At the r²SCAN level, ZrMn6Ge5Si (space group P-6m2) shows a ρ of 7.45 g/cc, a ΔE vs. competing phases of 7 meV per atom, a cohesive energy of 4.10 eV atom⁻¹ and a density of states at the Fermi level of 0.26 per eV per atom. At the LDA level, L10 PdZn (space group P4/mmm) shows a cell volume per atom of 13 Å3/atom. As measured, it has a volume of 14.06 Å³/atom (diffraction). At the HSE level, ordered AuBr0.5Cl0.5 (space group I41md) shows a calculated minimum direct band gap of 2.45 eV. According to PET-MAD-S 1.6 (machine-learned potential), B2 CaCd (space group Pm-3m) has a bulk modulus B of 35 GPa. At the r2SCAN+rVV10 level, an isolated sheet of ZrMoSe2Te2 (space group Pm) (2-layer slab) (remark: doubtful) shows an energy of cleavage of 0.4 J/m2. According to DD-r2SCANH with spin-orbit coupling, LuAuO2 (space group R-3m) has a calculated band gap of 3.8 eV. At the r²SCAN level, K3Cu3MnF12 (space group P-1) shows a maximum local magnetic moment of 3.28 μ_B, a magnetisation μ_0M of 0.00 T and a FM stabilisation energy against the most favourable competing order of -4 meV per magnetic atom. At the r2SCAN+rVV10 level, Cu2PtCl6 (space group Pnnm) shows a net spin moment of 0.0 μB per atom. According to r²SCAN, LaBi2TaO7 (space group Imma) has an electron density-of-states effective mass of 1.55 m_e, a m*_e along the lightest axis of 0.34 m_e, an electron effective mass in the heaviest direction of 3.03 m_e, a CB to CB+1 separation ΔE at the CBM k-point of 0.22 eV, a density of states effective mass of holes m_dh of 3.28 m_e and a hole effective mass in the lightest direction of 1.47 m_e. According to r²SCAN, KMn2Be2As3 (space group P4mm) has a maximum local magnetic moment of 3.82 μ_B, a magnetisation μ_0M of 0.00 T and a FM stabilisation energy against the most favourable competing order of -439 meV per magnetic atom. At the AM05 level, YLuO3 (space group P3m1) (+2.4% uniaxial deformation along [0001], cell otherwise fixed) shows a calculated lowest direct bandgap of 4.360 eV. According to PET-MAD-S 1.6 (machine-learned potential), TaWMo2 (space group Fm-3m) (remark: without LO-TO splitting) has a highest optical phonon frequency at Γ of 215 cm^-1.